First-principles data

Formula & Space group & System & Method & Remark & Result & expt. \\
\hline
tetragonal Ga5RhZr & P4/mmm, no. 123 & - & DFT (r2SCAN) & - & cell volume per atom 16.8 Å^3/atom & - \\
rhombohedral CuRbCl2 & R-3m, no. 166 & - & r2SCAN+rVV10 & - & cell volume per atom 38.8 Å^3/atom & - \\
tetragonal PdNi3Y2Si4 & P-4m2, no. 115 & - & DFT (r2SCAN) & - & reflectivity at 450 nm 44 %; reflectivity at 550 nm 46 %; reflectivity at 633 nm 50 %; reflectivity at 650 nm 51 % & - \\
CuAu(101)–HfO2(001) (baddeleyite type) interface & - & - & r2SCAN+rVV10 & this method failed a lab check: a work of adhesion's change between two substrates & ideal work of separation (W_sep) 1.05 J/m2; work of adhesion (capped at twice the metal surface energy) 1.05 J/m2; wetting angle 105 ° & - \\
monoclinic Sb3Se4 & C2/m, no. 12 & - & r2SCAN+rVV10 & - & cell volume per atom 29.0 Å^3/atom & - \\
BiTaO4 & P-1 & - & G0W0 with spin-orbit coupling & - & calculated E_g 4.16 eV & band gap = 2.77 eV (powder, UV-visible diffuse reflectance) \\
Ta2.5Mo2.5Si3 & I4/mcm, no. 140 & random-alloy phase & DFT (r2SCAN) & - & cell volume per atom 15.0 Å^3/atom & - \\
P41212 SiO2(100) on Pm-3m NiAl(110) & - & - & r2SCAN+rVV10 & an idealized interface; this method failed its lab check & relaxed-ion A/C of the interface -2.0 m²/F; ΔEOT in the static (relaxed-ion) limit -0.7 Å & - \\
monoclinic La6TeSe2S3 & C2/m, no. 12 & - & r2SCAN+rVV10 & - & zz component of the Te electric-field-gradient tensor in its principal axis system -0.87 ×10²¹ V/m²; Te-site field-gradient asymmetry parameter 0.80; zz component of the Se electric-field-gradient tensor in its principal axis system -0.68 ×10²¹ V/m²; Se-site field-gradient asymmetry parameter 0.66 & - \\
2H-TaLiS2 & - & - & r2SCAN shifted to the HSE06 gap & - & calculated absorption threshold measured from the band-gap energy 1.01 eV; direct-transition absorption onset at α = 10 × 10⁴ cm⁻¹ 2.24 eV; 589 nm absorption coefficient due to k-conserving transitions 0.00 per μm; ideal PCE at 0.5 μm absorber thickness (direct transitions only) 8.6 % & - \\
tetragonal Sn2Cu5Mn & P4/mmm, no. 123 & - & DFT (r2SCAN) & - & number of electrons in occupied 3d states per Mn atom 5.7; E_F-referenced center of mass of the occupied Mn 3d partial DOS -3.23 eV; number of electrons in occupied 3d states per Cu atom 9.8; E_F-referenced center of mass of the occupied Cu 3d partial DOS -3.52 eV; number of electrons in occupied 5s states per Sn atom 1.5; E_F-referenced center of mass of the occupied Sn 5s partial DOS -8.50 eV & - \\
tetragonal Ir4CoCr3 & I4/mmm, no. 139 & - & DFT (r2SCAN) & - & average QTAIM charge of Cr 0.98 e; average QTAIM charge of Co 0.33 e; average QTAIM charge of Ir -0.82 e & - \\
trigonal PbCaTeO6 & P312, no. 149 & - & DFT (r2SCAN) & - & number of electrons in occupied 5p states per Te atom 1.2; occupied Te 5p band centre relative to the VBM -4.79 eV; number of electrons in occupied 2p states per O atom 5.0; occupied O 2p band centre relative to the VBM -1.93 eV & - \\
tetragonal Ga2CuAsSe2 & I-4m2, no. 119 & - & DFT (r2SCAN) & - & shear modulus μ 36.0 GPa; tensile modulus 92.2 GPa; Poisson ratio (ν) 0.28; D_calc 5.45 g/cm3; bulk modulus under hydrostatic loading 70.1 GPa; universal anisotropy 0.62 & - \\
Cd3ZnS3Te & Cm & (010) surface, 4.1 Å film & DFT (r2SCAN) & - & calculated E_g^dir 2.830 eV & - \\
YScAu2 & P4/mmm & - & DFT (r2SCAN) & - & ε″ (interband, 0.5 eV) 76; ε″ (interband, 0.75 eV) 50; ε″ (interband, 1 eV) 23; ε″ (interband, 1.25 eV) 11; ε″ (interband, 1.5 eV) 7.2; ε″ (interband, 2 eV) 7.2 & - \\
rhombohedral AlZnPSe & R3m, no. 160 & - & hybrid DFT (HSE06) & - & calculated direct gap E_g^dir 3.12 eV & - \\
tetragonal Pd3AgCa8 & P422, no. 89 & - & DFT (r2SCAN) & - & density of states N(E) averaged over approximately E_F ± 0.4 eV 0.590 states/eV per atom & - \\
Cu2O & Pn-3m & Zn on Cu's site, in the growth that favours it most & r2SCAN with HSE06 band edges & further charges may be stable & formation energy E_f of the defect with charge +1 for a Fermi level at the top of the valence band 0.71 eV; formation energy E_f of the defect with charge 0 for a Fermi level at the top of the valence band 2.00 eV & - \\
Zr3SSe5 & P3m1 & neutral O interstitial, 36-atom cell, from the pure elements & HSE06+D3(BJ) & doubtful: it includes the strain energy of another functional's geometry & ΔE_f -1.40 eV & - \\
tetragonal ZnAuCuNb & P4mm, no. 99 & - & DFT (r2SCAN) & - & bare conduction-electron plasma energy E_p 6.44 eV; lowest bare plasma energy over all polarisations 4.64 eV; energy of the lowest plasmon mode 13.01 eV; LSPR quality factor −ε′/ε″ (λ = 633 nm) 0.28; solar absorptance of an opaque sample 35 %; daylight transmittance of a 10 nm film 31 % & - \\
pyrochlore Y2Ti2O7 & Fd-3m & - & DFT (r2SCAN) & - & strain ε of the best symmetry-retaining coincidence lattice with Si(001) 7.9 %; misfit strain for the best simple symmetry-preserving match to Si(001) 7.9 %; lattice mismatch strain with Si(001) at the best simple match 7.9 % & - \\
skutterudite CoAs3 & Im-3 & - & vdW-DF3-opt2 & - & C33 252 GPa; C44 78.7 GPa; C66 78.7 GPa & - \\
cubic Ca3PBr3 & Pm-3m, no. 221 & -1.5% uniaxial deformation along [001], cell otherwise fixed & DFT (r2SCAN) & - & lowest ω_opt(Γ) (< 0 if imaginary) 41.78 1/cm; direction-averaged optical dielectric constant 4.496; long-wavelength refractive index n_∞ averaged over polarisation directions 2.120 & - \\